Values from experiment

Experiments find that Na2S2 (α, Na2O2 type, P-62m, Z = 3, X-ray diffraction) has a unit cell volume of 271.9 Å³.
Experiment gives CuC6O2N4H5S (P21/c, 76 atoms per cell, 296 K, diffraction) a unit cell volume of 883.2 Å³.
Experiments find that Ba3W2O9 (R-3c, hexagonal axes, Z = 6, diffraction) has a unit cell volume of 1241 Å³.
Experiments find that CdH14C4N2Cl4 (P21/c, Z = 2, 293 K, diffraction) has a unit cell volume of 542.9 Å³.
Experiment gives MoS2 (molybdenite-3R, R3m, hexagonal axes, Z = 3) a unit cell volume of 159.6 Å³.
Experiment gives Ba3MgTa2O9 (perovskite, P-3m1, 15 atoms per cell, ceramic) a unit cell volume of 204.9 Å³.
Experiments find that Lu2Ir2O7 (pyrochlore, Fd-3m, Z = 8, 295 K, synchrotron powder XRD) has a unit cell volume of 1031 Å³.
Experiment gives GaSb (cubic, F-43m, Z = 4, 300 K) a unit cell volume of 226.5 Å³.
Experiment gives NdMg12 (I4/mmm, Z = 2, diffraction) a unit cell volume of 630.3 Å³.
Experiments find that LaSnRh (P-62m, Z = 3, powder X-ray diffraction) has a unit cell volume of 205 Å³.
Experiment gives K3ZnH5 (I4/mcm, Z = 4, diffraction) a unit cell volume of 641.9 Å³.
Experiment gives LiNbO2 (hexagonal, P63/mmc, 8 atoms per cell, X-ray powder diffraction) a unit cell volume of 76.42 Å³.
Experiment gives CeNi2 (Fd-3m, 24 atoms per cell, diffraction) a unit cell volume of 377.1 Å³.
Experiment gives HoOs2Si2 (I4/mmm, Z = 2) a unit cell volume of 164.5 Å³.
Experiments find that BaMnFeF7 (C2/c, Z = 8, 295 K, diffraction) has a unit cell volume of 1088 Å³.
Experiments find that H14C6NClO (P212121, 92 atoms per cell, 100 K, diffraction) has a unit cell volume of 786.5 Å³.